Calculated properties

DFT (r2SCAN) predicts that α-Ti (P63/mmc) has a density of states within about 0.4 eV of the Fermi level of 1.141 states/eV per atom, a shear modulus (Hill average) of 52.34 GPa, a Young's modulus (Hill average) of 136.7 GPa, an elastic constant C11 of 187.7 GPa, an elastic constant C12 of 90.27 GPa and an elastic constant C13 of 75.85 GPa. When Ti (P63/mmc) is measured, the shear modulus is 43 GPa (approximate), the Young's modulus is 116 GPa (hcp, 293 K), the C11 is 162.4 GPa (single crystal, 300 K), the C12 is 92 GPa (hcp alpha, single crystal, ultrasonic) and the C13 is 69 GPa (hcp).
N12 predicts that a neutral Ag interstitial in Ag3CuIn8 (P422) (24-atom cell) has a density of states within about 0.4 eV of the Fermi level of 0.350 states/eV per atom.
DFT-LDA gives VPt3Se6Te2 (P3m1, #156) a density of states within about 0.4 eV of the Fermi level of 0.488 states/eV per atom, a spin polarisation near the Fermi level of 44.24 % and a largest spin moment on one atom of 1.548 μB.
SCAN predicts that ZrTa2SiC2 (P6_3mc, #186) has a density of states within about 0.4 eV of the Fermi level of 0.339 states/eV per atom.